{"compound": "Ba2CuZn", "space_group": "P63/mmc", "system": "(10-10) surface, 11.6 Å film", "method": "HSE06", "remark": "doubtful: the k-mesh, or the interpolation on it, may be too coarse", "vacuum work function [eV]": 2.54}
{"compound": "hexagonal Sr3GaN3(0001) with a fcc Al(111) overlayer", "method": "r2SCAN+rVV10", "shortest nearest-neighbor distance across the interface [Å]": 1.87, "interfacial dipole [eV]": 1.85}
{"compound": "monoclinic WRhIr", "space_group": "P21/m, #11", "method": "r2SCAN", "Re ε_r at 633 nm wavelength": 13, "imaginary part of the dielectric function at 633 nm": 34}
{"compound": "cubic Ti3AlB", "space_group": "Pm-3m, #221", "method": "HSE06", "frequency of the lowest Γ-point optical mode (negative values denote imaginary frequencies) [1/cm]": 214.1}
{"compound": "monoclinic Ag2CdSnTe3S", "space_group": "Cm, #8", "method": "r2SCAN+rVV10", "mean net atomic charge of Ag from Bader analysis [e]": 0.22, "mean net atomic charge of Cd from Bader analysis [e]": 0.69, "mean net atomic charge of Sn from Bader analysis [e]": 1.00, "mean net atomic charge of Te from Bader analysis [e]": -0.43, "mean net atomic charge of S from Bader analysis [e]": -0.84}
{"compound": "trigonal InGaSeS", "space_group": "P-3m1, #164", "method": "r2SCAN+rVV10 shifted to the HSE06 gap", "zero-frequency electronic refractive index": 2.62, "ε_∞": 6.88, "refractive index at a wavelength of 589 nm": 2.85, "birefringence in the long-wavelength limit": 0.044, "birefringence at 589 nm": 0.128, "direct absorption onset at α = 1 μm⁻¹ [eV]": 1.85}
{"compound": "tetragonal In2TeS4", "space_group": "I4/m, #87", "system": "conduction electrons", "method": "HSE06+SOC", "thermoelectric power (TEP) at 900 K with doping of 1e+18 per cubic centimetre [μV K⁻¹]": -606, "thermoelectric power (TEP) at 900 K with doping of 1e+19 per cubic centimetre [μV K⁻¹]": -408, "thermoelectric power (TEP) at 900 K with doping of 1e+20 per cubic centimetre [μV K⁻¹]": -217, "thermoelectric power (TEP) at 900 K with doping of 1e+21 per cubic centimetre [μV K⁻¹]": -76}
{"compound": "orthorhombic Rb2CuClF3", "space_group": "Aea2, #41", "method": "HSE06", "size of the largest magnetic moment inside any copper atomic sphere [μ_B]": 0.78}
{"compound": "orthorhombic Be2HgZnSeTe3", "space_group": "Pmm2, #25", "method": "PBEsol", "heat of formation [eV per atom]": -0.33}
{"compound": "monoclinic PtSeS", "space_group": "P2/m, #10", "method": "rev-vdW-DF2", "heat of formation [eV per atom]": -0.43}
{"compound": "rhombohedral BaCO3", "space_group": "R3m, #160", "system": "conduction electrons", "method": "HSE06+SOC", "thermoelectric power (TEP) at 300 K with doping of 1e+18 per cubic centimetre [μV K⁻¹]": -546, "thermoelectric power (TEP) at 300 K with doping of 1e+19 per cubic centimetre [μV K⁻¹]": -349, "thermoelectric power (TEP) at 300 K with doping of 1e+20 per cubic centimetre [μV K⁻¹]": -164, "thermoelectric power (TEP) at 300 K with doping of 1e+21 per cubic centimetre [μV K⁻¹]": -40}
{"compound": "rhombohedral B4C", "space_group": "R-3m, #166", "system": "structure from r2SCAN relaxation", "method": "HISS", "theoretical direct gap E_g^dir [eV]": 3.01, "experiment": "band gap 2.09 eV (optical measurements)"}
{"compound": "Zr2WRh", "space_group": "P4/mmm", "method": "vdW-DF-cx", "frequency of the lowest Γ-point optical mode (negative values denote imaginary frequencies) [1/cm]": 118.9}
{"compound": "hexagonal Mn2Mo3O8", "space_group": "P63mc, #186", "method": "r2SCAN+U", "Curie–Weiss temperature [K]": -54, "experiment": "Curie-Weiss temperature -132.5 K (for Mn, from the magnetic susceptibility, on a polycrystal)"}
{"compound": "orthorhombic AgZnPS4", "space_group": "Pna21, #33", "system": "hole self-trapping", "method": "r2SCAN", "remark": "no self-trapped carrier was found", "E_ST [eV]": 0.00}
{"compound": "tetragonal SrMgAsF", "space_group": "P4/nmm, #129", "method": "r2SCAN+rVV10", "rigidity modulus [GPa]": 34, "Young modulus [GPa]": 84}